Calculations on As3Mn4 in C2/m with r2SCAN yield a bare plasma frequency ωpl of 2.11 eV, a root-mean-square Fermi velocity of 3.25 ×10⁵ m/s, a product of electrical resistivity ρ and carrier mean free path λ of 39.3 ×10⁻¹⁶ Ω m², a smallest intraband plasma frequency of 1.69 eV, a maximum plasma frequency of 2.72 eV and a ρλ along the most favorable axis of 25.3 ×10⁻¹⁶ Ω m².
Calculations on AgGa3Sr2 in P-6m2 with PBEsol yield a resistivity–mean free path product in the basal plane of 14.08 10⁻¹⁶ Ω m², a ρ0λ along c of 12.99 10⁻¹⁶ Ω m², a Poisson's ratio (Voigt–Reuss–Hill average) of 0.278, a polycrystalline longitudinal sound velocity of 3.525 km/s, a vt (polycrystal) of 1.955 km/s and a Debye temperature from elastic constants of 222.0 K.
With r2SCAN+rVV10, we obtain for Br2I4K2Nb in C2/m an electron density-of-states effective mass of 2.8 m_0, an effective density of states for electrons at T = 300 K of 1.2e+20 per cm³, a ΔE to next CB (same spin) of 0.08 eV, an effective mass of holes of 6.9 m_0, a hole density-of-states effective mass of 9.3 m_0 and a valence band effective density of states Nv at 300 K of 7.1e+20 per cm³.
With r2SCAN, we obtain for AlAsO4 in C222_1 a bulk modulus B of 15 GPa. Experimentally, AlAsO4 (low-quartz type, P3121) has a bulk modulus of 36 GPa (single crystal, single-crystal X-ray diffraction in diamond-anvil cell).